Calculated properties

YCuOSe [P4/nmm], Se vacancy, in the growth that favours it most / r²SCAN with HSE06 band edges / formation energy in the +2 charge state with the Fermi level at the valence band maximum 1.27 eV / formation energy in the 0 charge state with the Fermi level at the valence band maximum 2.18 eV / formation energy in the -1 charge state with the Fermi level at the valence band maximum 4.19 eV / formation energy in the -2 charge state with the Fermi level at the valence band maximum 6.30 eV
ordered InAs0.5Sb0.5(100) [C2/m], 13.5 Å thick / DFT-HSE06 / calculated band gap 0.00 eV [measured: InAs0.5Sb0.5 (alloy, zinc blende, F-43m): band gap = 0.11 eV (film, 5 K, magneto-infrared transmission)]
AgSr2N [Cmcm] / DFT-r2SCAN / solar-weighted absorptance of an optically thick sample 55 % / visible light transmission (VLT) through a 10 nm film 37 % / hyperbolic bandwidth 0.54 eV / mean ε2 over 800–2500 nm (interband only, no Drude term) 7.1
Pd2P2O7 [C2/c], electrons / HSE06 with spin–orbit coupling / Seebeck coefficient (1e+18 cm⁻³ doping, 900 K) -768 μV K⁻¹ / Seebeck coefficient (1e+19 cm⁻³ doping, 900 K) -570 μV K⁻¹ / Seebeck coefficient (1e+20 cm⁻³ doping, 900 K) -373 μV K⁻¹ / Seebeck coefficient (1e+21 cm⁻³ doping, 900 K) -183 μV K⁻¹
ordered V3Ge0.5Si0.5 [Pm-3] / DFT-r2SCAN / Fermi-level density of states 1.13 per eV per atom
PdBaAs2 [Cmcm] / DFT-HSE06 / atomic volume 23.3 Å^3/atom
CsMgSbBr6 [P312], at 3 GPa / PET-OMat-S (machine-learned potential) / lowest ω_opt(Γ) (< 0 if imaginary) -28.23 1/cm
Y2Sb(110) [Pnma], 7.6 Å thick / SOGGA / density of states N(E) averaged over approximately EF ± 0.2 eV 1.390 states/eV per atom
zinc-blende Si0.5Ge0.5, C-P pair (C_Si–P_Ge), ordered arrangement of the alloy atoms / DFT-HSE06 (remark: C_Si–P_Ge(0) can rearrange into a lower defect) / total spin moment for q = 0 1 μB
NaAlSiO4 [Pca21] / r²SCAN with spin–orbit coupling / valence-band spin splitting 0.00 meV / conduction band spin-splitting energy 0.00 meV
Mn2Co2Ir2GaAl [P-4m2] / DFT-r2SCAN / Mn-3d N(EF) per eV per Mn atom 0.30 / Co-3d N(EF) per eV per Co atom 0.30 / Ir-5d N(EF) per eV per Ir atom 0.28 / Ga-4s N(EF) per eV per Ga atom 0.021 / Ga-4p N(EF) per eV per Ga atom 0.17 / Al-3p N(EF) per eV per Al atom 0.16
W3CsBr3Cl4 [P-31c] / r²SCAN+U+rVV10 / K0 15 GPa
Cu2Mn3O8 [C2/m] / DFT-r2SCAN / mass per unit volume 5.37 g/cm^3 / energy above the lowest-energy combination of other phases 17 meV per atom / cohesive energy Ec 4.70 eV atom⁻¹ [measured: density = 5.23 g/cm³ (monoclinic, single crystal, directly measured density, not X-ray)]
calcium titanate-type Al2MgO4, +2.25% axial strain in the [100] direction / OFR2 / strain energy per atom 5.815 meV per atom / axial stress under uniaxial loading (tensile positive) 9.885 GPa
CsTa3O12Se2 [P-3m1] / BEEF-vdW / calculated smallest valence-to-conduction band separation at the same k-point 2.68 eV
Ca3Cu2Zn2As4 [P-3m1], Cu on Zn's site, in the growth that favours it most / r²SCAN with HSE06 band edges (remark: Its formation energy is below zero at every Fermi level, so either the crystal takes up this defect in bulk, or a competing phase that would limit it isn't listed) / formation energy in the 0 charge state with the Fermi level at the valence band maximum -0.26 eV / formation energy in the -1 charge state with the Fermi level at the valence band maximum -0.25 eV